| formula | space group | system | theory | remark | result | measured |
|---|---|---|---|---|---|---|
| InAl2P3 | P3m1, trigonal | - | HSE06@PBE | - | calculated electronic band gap 1.96 eV | - |
| Fe3SbO4(AsO4)2 | P1 | - | r²SCAN+U | - | ρ 4.81 g cm⁻³; ΔE vs. competing phases 83 meV per atom | - |
| Ir2BeB2 | I4/mmm | - | r²SCAN+rVV10 | - | cell volume per atom 9.9 A^3/atom | - |
| WMnB | P-62m | - | r²SCAN | - | cell volume per atom 10.6 A^3/atom | - |
| HgTeO4 | P2/c, monoclinic | - | r²SCAN+rVV10 | - | enthalpy of formation -0.88 eV/atom | - |
| KBr | Fm-3m, cubic | on the lattice of KCl | PBE0@PBE | - | calculated electronic band gap 6.88 eV | unstrained KBr (NaCl structure, Fm-3m): band gap 7.49 eV |
| TiMoGe4 | P4/mmm, tetragonal | - | GGA-PBEsol | - | enthalpy of formation -0.32 eV/atom | - |
| In6S7 | P21/m, monoclinic | - | r²SCAN | - | calculated electronic band gap 0.46 eV | band gap 0.64 eV (single crystal, electrical conductivity and Hall coefficient against temperature) |
| WMo2Se6 | P-6m2, hexagonal | - | HSE | - | calculated electronic band gap 1.68 eV | - |
| BeSO4 | I-4, tetragonal | - | HSE | - | calculated minimum direct band gap 9.35 eV | - |
| MnB4O7 | R-3, rhombohedral | - | r²SCAN+U | - | highest magnetic moment on any atom 4.32 Bohr magnetons; spontaneous magnetization 0.00 T; energetic preference for ferromagnetism over the lowest-lying alternative ordering -1 meV per magnetic atom | - |
| LaCuNb2O7 | P4/mmm | - | r²SCAN | - | enthalpy of formation -2.81 eV/atom | - |
| CoAuO2 | R-3m, rhombohedral | - | r²SCAN+rVV10 | - | ρ 11.03 g cm⁻³; ΔE vs. competing phases -67 meV per atom; atomisation energy per atom 4.59 eV/atom | - |
| LaNi2Sn2 | I4/mmm, tetragonal | no spin | r²SCAN | - | ρ 8.07 g cm⁻³; atomisation energy per atom 4.49 eV/atom; density of states at the Fermi energy 0.593 per eV per atom | - |
| BN | F-43m, cubic | -1% biaxial strain in the (001) plane | RPBE | - | hole eff. mass (directional harmonic avg.) 0.523 m0; energy difference ΔE with respect to the unstrained lattice 3.266 meV per atom; average in-plane normal stress (+ tensile, − compressive) -8.826 GPa | - |
| LaBiSb2O8 | C2, monoclinic | - | r²SCAN | - | enthalpy of formation -2.00 eV/atom | - |
| rhombohedral YOF | R-3m, rhombohedral | - | PET-OMAD-S (machine-learned potential) | without LO-TO splitting | highest-frequency Γ mode without LO–TO splitting 461 cm^-1 | - |
| CaIrGeH | P4/nmm, tetragonal | - | r²SCAN | - | intrinsic resistivity at 300 K 28.2 μΩ·cm | - |
| Rb3Co3F14 | C2/m, monoclinic | - | r²SCAN+U | - | calculated minimum direct band gap 1.14 eV | - |
| Li4NCl | R-3m, rhombohedral | -3% biaxial strain in the (0001) plane | GGA-PBEsol | - | min. optical phonon freq. at Γ (imag. as negative) 144.2 cm^-1; direction-averaged optical dielectric constant 4.159 | - |
| MgMnO(BO3) | P21/c, monoclinic | - | r²SCAN+U+rVV10 | - | ρ 3.80 g cm⁻³; ΔE vs. competing phases -10 meV per atom | - |
| ilmenite-type NiMnO3 | R-3 | - | r²SCAN+U | - | ρ 5.67 g cm⁻³; ΔE vs. competing phases -43 meV per atom | - |
| Ag2In | R-3m, rhombohedral | - | r²SCAN | doubtful | N(E) within ~0.2 eV of E_F 0.302 states/eV per atom | - |
| AcPtAu | P-6m2, hexagonal | - | r²SCAN | - | net magnetization 0.00 μB/atom | - |
| MgO | - | - | GLLB-SC | - | electron effective mass m* 0.41 m0 | - |
| Mg2Pd5CdBi2 | R3m, rhombohedral | - | r²SCAN | - | net magnetization 0.00 μB/atom | - |
| NbMo2 | I4/mmm, tetragonal | - | r²SCAN | - | lowest principal value of ρ_e-ph at 300 K from the r2SCAN functional 4.26 μΩ·cm; ρ_max/ρ_min over crystal directions in r2SCAN 1.21; r2SCAN electron-phonon resistivity at 77 K in the Ziman approximation 0.48 μΩ·cm; temperature coefficient of resistivity (TCR) due to electron-phonon scattering at 300 K, calculated with r2SCAN 0.383 % per K; Drude momentum relaxation time at T = 300 K calculated with r²SCAN 20.4 fs; r2SCAN plasma frequency 7.27 eV | - |
| NpRh2Al | I4/mmm, tetragonal | - | r²SCAN | - | compression modulus 153 GPa | - |
| wurtzite ZnS | - | +1.5% biaxial strain in the (0001) plane | PET-OMat-S (machine-learned potential) | - | cell volume per atom 20.7 A^3/atom | unstrained ZnS (P63mc): volume 19.81 Å³/atom (diffraction) |
| PdSeS | Pca21, orthorhombic | -1% biaxial strain in the (001) plane | rev-vdW-DF2 | - | cell parameter a 5.721 Å; lattice constant b 5.628 Å; cell parameter along the c axis 7.568 Å; ρ 5.927 g cm⁻³; average nearest-neighbor distance ⟨d_NN⟩ 2.295 Å; minimum first-shell coordination distance d_min of Se 2.272 Å | - |
| IrCuAl | F-43m, cubic | - | GGA-PBEsol | - | min. optical phonon freq. at Γ (imag. as negative) 179.5 cm^-1 | - |
| CsGaSe3 | P21/c, monoclinic | - | GGA-PBE | - | net magnetization 0.00 μB/atom | - |